Computed values

Task: estimate the DFT (r2SCAN) result for monoclinic Cs4PaO2(CO3)3 in C2/c.
Answer: average phonon frequency ⟨ω⟩ 418 cm-1, Θ_D from the first moment of the phonon DOS 803 K, largest phonon band gap 381 cm-1, vibrational energy at 0 K 77.8 meV per atom and specific heat c_v at 298 K 0.350 J/g·K

Q: What does r2SCAN+rVV10 give for orthorhombic Ca3Se2S in Immm (at 300 K)?
A: The phonon frequency at which cumulative κ_lat reaches 50% of the total is 71 cm-1 and the phonon frequency at which cumulative κ_lat reaches 90% of the total is 139 cm-1.

Task: estimate the r2SCAN+U+rVV10 result for monoclinic Ag3NiCl8 in C2/m.
Answer: computed energy gap 0.0 eV

Q: What does r2SCAN+rVV10 give for triclinic C14H21NO4 in P-1?
A: The elastic stiffness constant C11 is 14.4 GPa, the elastic stiffness constant C12 is 10.3 GPa, the elastic stiffness constant C13 is 7.7 GPa, the elastic stiffness constant C22 is 23.0 GPa, the elastic stiffness constant C23 is 8.8 GPa and the elastic stiffness constant C33 is 18.8 GPa.

Q: What does DFT (PBEsol) give for tetragonal Co4Pd4PtCu4 in I4/m?
A: The cell volume per atom is 13 A^3/atom.

Q: What does r2SCAN+rVV10 give for Pd2ZrTe3 in P21/m?
A: The average interband dielectric loss factor ε″ over the 800–2500 nm band is 17.

Q: What does DFT (r2SCAN) give for tetragonal DyCr2Ge2 in I4/mmm?
A: The λ_dip (reflectance) is 450 nm and the dip reflectivity R_dip is 39 %.

Q: What does DFT (r2SCAN) give for orthorhombic BiFeSe in Pbca (at 300 K)?
A: The phonon frequency at which cumulative κ_lat reaches 50% of the total is 33 cm-1 and the phonon frequency at which cumulative κ_lat reaches 90% of the total is 59 cm-1.

Q: What does r2SCAN+SOC give for electrons in Sr2NH in R-3m?
A: The maximum PF/τ at 300 K is 11 ×10¹⁰ W/(m K² s), the maximum PF/τ at 600 K is 31 ×10¹⁰ W/(m K² s) and the maximum PF/τ at 900 K is 54 ×10¹⁰ W/(m K² s).

Q: What does optB86b-vdW give for monoclinic Sb15IF48 in Cm?
A: The heat of formation is -2.3 eV/atom.

Q: What does hybrid DFT (HSE06) give for the Si_{Hf}–Y_{Hf} center in ferroelectric orthorhombic HfO2 (remark: the host may rearrange around Si_Hf–Y_Hf(+1); the host may rearrange around Si_Hf–Y_Hf(+2))?
A: The charge-state transition level (2+/+) referenced to the VBM is 0.41 eV and the charge-state transition level (2+/+) under the CBM is 5.67 eV.

Q: What does hybrid DFT (HSE06) give for tetragonal BeHgSn2As4 in I-42m?
A: The cell volume per atom is 25 A^3/atom.

Task: estimate the HISS result for the (110) surface plane of tetragonal MgSc2Co in P4/mmm (6.6 Å film).
Answer: magnetization M 0.1 μB per atom

Task: estimate the hybrid DFT (HSE06) result for Na4Zr2Ge3O12 in R-3c.
Answer: heat of formation -2.3 eV/atom

Task: estimate the MACE-MPA-0 (machine-learned potential) result for orthorhombic CoPd2Ni3GeSi5 in Pmm2.
Answer: compression modulus 152 GPa

Q: What does GW (G₀W₀@r2SCAN) give for monoclinic Sc2S3 in C2/m?
A: The computed energy gap is 2.4 eV.
As measured, Sc2S3 (Fddd) has a band gap of 2.8 eV.

Task: estimate the r2SCAN shifted to the HSE06 gap result for trigonal Sr6N3Br2F in P-3m1.
Answer: n(0) 2.10, optical permittivity ε_opt 4.41, n(589 nm) 2.23, static electronic birefringence 0.028, birefringence at 589 nm 0.024 and Abbe no. 9.1

Q: What does DFT (r2SCAN) give for trigonal Ba3HfSn2O9 in P-3m1 (at 600 K)?
A: The force from third-order IFCs as % of that from second-order IFCs at classical thermal displacements is 20, the four-phonon share of heat-carrying phonon scattering in per cent is 16 and the coherence contribution to lattice thermal conductivity in percent is 19.

Task: estimate the DFT (r2SCAN) result for hexagonal Zr3PtCu2Zn3 in P-62m (remark: doubtful: it relaxed to a cell whose proportions differ from the given one's by over 8%; without LO-TO splitting).
Answer: highest Γ-point phonon frequency 214 cm-1

Q: What does DFT (r2SCAN) give for orthorhombic TmNiSn in Pnma?
A: The 5p-projected electron count per Sn site in the occupied bands is 3.1 and the barycentre of the filled part of the Sn 5p band referenced to the Fermi energy is -2.87 eV.

Q: What does r2SCAN+rVV10 give for orthorhombic GeS in Pnma?
A: The elastic compliance constant s11 at T = 0 K is 22.1 1/TPa, the elastic compliance constant s22 at T = 0 K is 15.6 1/TPa, the elastic compliance constant s33 at T = 0 K is 36.6 1/TPa, the elastic compliance constant s12 at T = 0 K is -2.95 1/TPa, the elastic compliance constant s13 at T = 0 K is -1.13 1/TPa and the elastic compliance constant s23 at T = 0 K is -13.7 1/TPa.

Task: estimate the hybrid DFT (HSE06) result for monoclinic Tl2Mn2SnS6 in C2/m.
Answer: computed spin-resolved band gap (one channel) 1.37 eV

Task: estimate the DFT (r2SCAN) result for Rh6Sn5B2 in P-62m.
Answer: computed energy gap 0.0 eV

Task: estimate the r2SCAN+D3(BJ) result for C20H10N2 in P-1 (at 4 GPa).
Answer: cell volume per atom 8 A^3/atom
In experiments on C20H10N2 (P-1) at ambient pressure, the volume is 10.24 Å³/atom (100 K, diffraction).